Simulation summary

The (112) surface of orthorhombic MgAlSi (Pnma) was studied in r2SCAN, where its work function equals 4.0 eV.
trigonal BaMnZnF6 (P312) was studied in PBEsol+U, where its lowest optical phonon at the zone centre (negative if imaginary) equals 47.39 cm⁻¹.
Within r2SCAN, tetragonal Ta4BP (P4/mcc) is found to have a field gradient Vzz (Ta) of -10.8 ×10²¹ V/m², a field gradient's asymmetry (Ta) of 0.63, a quadrupole coupling size (Ta) of 827 MHz, a highest NQR line (Ta) of 170 MHz, a field gradient Vzz (B) of 1.22 ×10²¹ V/m² and a field gradient's asymmetry (B) of 0.00.
tetragonal Hf3Mo2Pd (P4/mmm) was studied in PET-MAD-S 1.6 (machine-learned potential), where its formation energy equals -0.3 eV per atom.
The (100) surface of tetragonal YbAu2Si2 (I4/mmm) (d_slab = 8.5 Å) was studied in PBEsol (remark: doubtful), where its density of states within about 0.2 eV of the Fermi level equals 1.325 states/eV per atom.
orthorhombic YNiIr (Imma) was studied in r2SCAN, where its nearest neighbours (Ni–Ni) equals 2.52 Å, its nearest neighbours (Ni–Ir) equals 2.59 Å and its nearest neighbours (Y–Ir) equals 2.99 Å.
rhombohedral Bi2MgZrO6 (R3) was studied in r2SCAN, where its bulk over shear modulus equals 2.51, its longitudinal sound speed equals 4.12 km/s, its transverse sound speed equals 2.10 km/s, its mean sound speed equals 2.35 km/s, its Debye temperature equals 293 K and its minimum lattice thermal conductivity equals 0.81 W/(m K).
Within r2SCAN+rVV10 with HSE06 band edges, a SrPd2(111) contact to Ba5Nb4O15(0001) (remark: this method failed a lab check: a barrier's change between two metals on one substrate) is found to have an electron barrier of 0.196 eV and a hole barrier of 3.90 eV.
Within r2SCAN+rVV10, cubic NiO2 (nickel dioxide) (Fm-3m) is found to have a density of states within about 0.2 eV of the Fermi level of 0.739 states/eV per atom, a mean Fermi velocity of 2.753 10⁵ m/s and an energy relative to the P-3m1 structure of 584.0 meV/atom.
Within r2SCAN, orthorhombic Y3Zn4Ge4 (Immm) is found to have a mean Bader charge (Y) of 1.64 e, a mean Bader charge (Zn) of -0.17 e and a mean Bader charge (Ge) of -1.06 e.
Within r2SCAN, cubic Al (aluminum) (Im-3m) (remark: has imaginary modes) is found to have a most imaginary phonon frequency of -113 cm-1 and a highest phonon frequency of 341 cm-1.
orthorhombic KCu2NbS4 (Ama2) was studied in HSE06 with spin-orbit coupling, where its share of Rashba's pattern in the valence edge's spins in HSE06 equals 0.00 %.
The (101) surface of (ClF6)(BF4) (P4/n) was studied in r2SCAN (remark: perhaps lowered by a distortion), where its surface energy equals 0.2 J/m².
Within r2SCAN with HSE06 band edges, the point defect Co_i in ceria (CeO2) (remark: further charges may be stable) is found to have a zero phonon line (electron capture at charge +3) of 2.77 eV, a relaxation energy (electron capture at charge +3) of 0.96 eV, a mean phonon energy (electron capture at charge +3) of 43 meV, a lower bound on the Huang Rhys factor (electron capture at charge +3) of 22.4, a classical barrier to nonradiative capture (electron capture at charge +3) of 0.85 eV and an emission peak if radiative (electron capture at charge +3) of 1.80 eV.
monoclinic Pd5B2 (C2/c) was studied in r2SCAN, where its resistivity times mean free path along worst axis equals 18.9 ×10⁻¹⁶ Ω m².
Within r2SCAN, hexagonal CaZnSn (P63mc) is found to have a mean linear thermal expansion at 300 K of 19.3 ppm/K, a fully quasi harmonic thermal expansion at 300 K of 23.0 ppm/K, a mean Gruneisen parameter at 300 K of 1.68, a thermal pressure at 300 K of 2.8 MPa/K, a zero point swelling of 0.56 % of volume and a volume at 300 K of 24.04 Å³/atom. In the lab, CaZnSn (P63mc) shows a volume of 23.86 Å³/atom (diffraction).